Computed values

With optB86b-vdW, we obtain for layered perovskite distrontium ruthenate (I4/mmm) an elastic tensor component C<sub>33</sub> of 249 GPa, an elastic tensor component C<sub>44</sub> of 63.5 GPa and an elastic tensor component C<sub>66</sub> of 60.7 GPa. When it is measured, the C33 is 257.2 GPa (tetragonal layered perovskite, single crystal, 4 K, resonant ultrasound spectroscopy), the C44 is 69.5 GPa (tetragonal layered perovskite, single crystal, 4 K, resonant ultrasound spectroscopy) and the C66 is 61.2 GPa (300 K, resonant ultrasound spectroscopy).